First-principles data

Sr2Ge2Bi (Cmmm, orthorhombic) / r²SCAN+rVV10 / bulk modulus: 46 GPa
ordered Mg0.25Zn0.75S (C2, monoclinic) / r2SCAN / bulk modulus: 80 GPa
HfNb3CN3 (Pm-3m, cubic) / PBEsol / bulk modulus: 318 GPa
chalcopyrite ZnGeP2 (I-42d) / OFR2 / bulk modulus: 82 GPa; vs lab value: bulk modulus 79 GPa (energy-dispersive x-ray diffraction in a diamond anvil cell)
BaIn3Bi2 (C2/m, monoclinic) / r²SCAN+rVV10 / bulk modulus: 32 GPa
ScHf3Mo8 (R3m, rhombohedral) / r2SCAN / bulk modulus: 197 GPa
Sc3Ir2Cu (P-3m1) / r2SCAN / bulk modulus: 148 GPa
Fe2Pt3Al (Pmmm) / r2SCAN / bulk modulus: 209 GPa
Y3Ir8B6 (Fmmm, orthorhombic) / r2SCAN / bulk modulus: 240 GPa
TmFe4Al8 (I4/mmm, tetragonal) / r2SCAN / bulk modulus: 121 GPa
Pt3AuInSn (P3m1, trigonal) / PBEsol / bulk modulus: 179 GPa
RbK2PtO4 (I-4m2, tetragonal) / PBEsol / bulk modulus: 38 GPa
Y3MnAl3Si2 (P-62m, hexagonal) / r2SCAN / bulk modulus: 90 GPa
Ni5Ag3 (Pmm2, orthorhombic) / EAM (force field) / bulk modulus: 119 GPa
AuCoO2 (R-3m) / PET-OMAD-S (machine-learned potential) / bulk modulus: 202 GPa
CdTa2O6 (C2/m, monoclinic) / PBEsol / bulk modulus: 116 GPa
Sr2AgAu3Al4 (P-4m2, tetragonal) / r2SCAN / bulk modulus: 79 GPa
Ag6SeSF2 (P1, triclinic) / r2SCAN / bulk modulus: 46 GPa
YSc3C2Te2 (P3m1, trigonal) / PBEsol / bulk modulus: 104 GPa
CoPtZnAl (F-43m, cubic) / r2SCAN / bulk modulus: 173 GPa
Ba3P3N7 (P2/c, monoclinic) / r2SCAN / bulk modulus: 96 GPa
TaZn7 (Fm-3m) / r2SCAN / bulk modulus: 112 GPa
Ba2Sc2O5 (Pbam, orthorhombic) / r²SCAN+rVV10 / bulk modulus: 111 GPa
ordered Zn0.2Hg0.8Se0.4Te0.6 (I-4m2, tetragonal) / PBEsol / bulk modulus: 47 GPa
CaPdSi2 (Cmcm, orthorhombic) / r2SCAN / bulk modulus: 96 GPa
CrVCoSi (F-43m, cubic) / PBEsol / bulk modulus: 253 GPa
CoNiGe4 (R-3m) / r2SCAN / bulk modulus: 130 GPa
HfZrPd12In2 (I4/mmm) / PBEsol / bulk modulus: 184 GPa
Ti3BiN (Cmcm, orthorhombic) / r2SCAN / bulk modulus: 119 GPa
BaLaCuO2(BO3) (P4bm, tetragonal) / r2SCAN / bulk modulus: 117 GPa
LiNbO3-type ZnTiO3 / r2SCAN / bulk modulus: 195 GPa
NiAgAl2 (Fm-3m, cubic) / HSE06 / bulk modulus: 136 GPa